Néel temperature: calculated and measured

goethite (FeO(OH)) (Pnma): calculated: r2SCAN+U 364 K | lab: 390 K (goethite (α))
tetragonal Ba2YCu3O6: calculated: DFT (r2SCAN) 226 K | lab: 410 K (tetragonal, neutron diffraction)
A-site-ordered perovskite LaCu3Cr4O12: calculated: DFT (r2SCAN) 333 K | lab: 220 K (quadruple perovskite, coincides with Cu-Cr charge transfer)
Ca3Fe2Ge3O12 (Ia-3d): calculated: r2SCAN+U 11 K | lab: 11.5 K (garnet)
CuCrSe2 (R3m): calculated: DFT (r2SCAN) 70 K | lab: 55 K (for Cr, of the Cr moments)
CdCl2-type CoCl2: calculated: r2SCAN+U+rVV10 fit to orders, Monte Carlo 20 K; r2SCAN+U+rVV10 20 K; r2SCAN+rVV10 fit to orders, Monte Carlo 36 K; r2SCAN+U fit to orders, Monte Carlo 16 K | lab: 25 K (hexagonal layer, weighted mean of several measurement methods); 24.9 K
weberite-type Na2NiAlF7: calculated: r2SCAN+U 7.8 K | lab: 18 K (weberite)
α-MnCl2·4H2O: calculated: r2SCAN+U+rVV10 1.8 K | lab: 1.62 K (heat capacity); 1.622 K (specific heat); 1.66 K (monoclinic); 1.626 K (single crystal, proton resonance)
FeTi2O5 (Cmcm): calculated: r2SCAN+U 15 K | lab: 41.8 K (with Fe and Ti partly mixed on their sites, by muon-spin rotation, on single crystals)
layered perovskite K2MnF4: calculated: r2SCAN+U 38 K | lab: 42.1 K (heat capacity); 42.14 K (neutron diffraction); 42 K; 42.2 K
NiAs2O6 (P-31m): calculated: r2SCAN linear response, Monte Carlo 31 K; r2SCAN+U 19 K | lab: 30 K